Calculated properties

r2SCAN+rVV10 gives R3m MoS2(0001) on C2/m BaBiO3(20-1) a W_sep of 0.291 J/m2, a shortest film–substrate distance of 3.17 Å and a dipole-induced potential shift at the interface of 1.17 eV.

DFT-r2SCAN gives InZr3N5 (P-1) a theoretical minimum direct band gap of 1.68 eV.

r2SCAN+rVV10 gives trigonal BaMg2As2 (0001) on an orthorhombic La2TiO5 (001) substrate a W_sep of 1.48 J/m2, a shortest film–substrate distance of 1.97 Å and a dipole-induced potential shift at the interface of 1.29 eV.

DFT-r2SCAN predicts that TiAl14 (P4_2/mnm) has a N_3d(E_F) of Ti in states/(eV·Ti atom) of 0.90 and a N_3p(E_F) of Al in states/(eV·Al atom) of 0.25.

N12 predicts that FrCs3Cl4 (Cmmm) has a softest optical mode frequency at q = 0 (negative if unstable) of 31.40 1/cm, a direction-averaged optical dielectric constant of 2.342 and a long-wavelength index of refraction (isotropic average) of 1.530.

DFT-r2SCAN gives W2Cr3Mo (Amm2) an electronic density of states near the Fermi level (within about 0.2 eV) of 0.578 states/eV per atom.

DFT-HSE06 predicts that 9R-BaGeO3 (R-3m) has a formation energy per atom of -2.25 eV atom⁻¹.

r2SCAN+rVV10 gives K3Mg2USe6 (C2/m) a highest spin moment in any atom-centred sphere of 1.35 μ_B.

AMSET without the carriers' screening of phonons (r2SCAN's bands fitted to HSE06's, with spin-orbit coupling) gives AgZnInSe3 (Cm) a μ_e (AMSET, 900 K) of 135 cm2/V·s, an AMSET thermopower at n = 10¹⁹ cm⁻³ and T = 900 K of -183 μV/K, a μ_e (AMSET, 900 K, second-best axis) of 134 cm2/V·s, a Fröhlich scattering rate for electrons in the pristine material at 900 K of 87.1 per ps, a relative contribution of polar optical phonons to electron scattering in the pure crystal at 900 K of 95 % and an n-type electrical conductivity from AMSET at a carrier density of 10¹⁹ cm⁻³ and T = 900 K of 170 S/cm.

r2SCAN+rVV10 gives IrBi4 (I4_1/a) a V/N of 28.1 Å³/atom. Experiment gives IrBi4 (R-3m) a volume of 31.76 Å³/atom (293 K, diffraction).

r2SCAN+SOC predicts that electron transport in orthorhombic inverse perovskite Ca3SiO (Pnma) (remark: The undoped crystal's own electrons and holes change the coefficient by 10 μV/K or more up to 10¹⁸ per cm³ at 600 K and up to 10¹⁹ at 900 K, and the second set's often at heavier doping and lower temperature too. Those values, of which some even have their sign reversed, hang on the gap, and on giving electrons and holes the same relaxation time. r2SCAN usually makes a gap too narrow. HSE06 gives these bands a gap of 0.62 eV) has a Seebeck coefficient (1e+18 cm⁻³ doping, 900 K) of 18 μV/K, a Seebeck coefficient (1e+19 cm⁻³ doping, 900 K) of -176 μV/K and a Seebeck coefficient (1e+20 cm⁻³ doping, 900 K) of -156 μV/K.

r2SCAN+rVV10 predicts that Rb3LaDy2Te6 (C2/m) has an electron density-of-states effective mass of 1.4 m_0, a conduction-band effective DOS at 300 K of 4e+19 cm⁻³, an energy of the next conduction band above the lowest one of 0.17 eV, an effective mass of a hole (m*_h) of 0.61 m_0, an effective hole mass for density of states calculations of 1.1 m_0 and a hole effective density of states (Nv) at 300 K of 3.1e+19 cm⁻³.